Calculations on ZnMgSr3 [Cmcm, no. 63] with r2SCAN yield a DOS(E_F) of 0.80 per eV per atom.
With r2SCAN+U, we obtain for PuNaFr2Cl6 [Fm-3m, no. 225] a shortest Pu–Cl bond length of 2.72 Å, a shortest Na–Cl bond length of 2.76 Å and a shortest Fr–Cl bond length of 3.87 Å.
With PBEsol, we obtain for AlFe2B2 [Cmmm, no. 65] an average DOS within approximately ±0.4 eV of the Fermi level of 0.496 states/eV per atom, a spin polarization near E_F of -5.81 % and a maximum spin magnetic moment on a single atom of 1.208 μB. Experiment gives it an ordered moment of 1.22 μB (for Fe, 5 K, SQUID saturation magnetization per Fe atom).
With r2SCAN, we obtain for C14 Laves phase Na2Ba [P63/mmc] a theoretical density of 2.15 g/cm3, an energy relative to the most stable decomposition products of -4 meV per atom, a cohesive energy per atom of 1.42 eV/atom and a density of states at the Fermi level of 0.70 per eV per atom.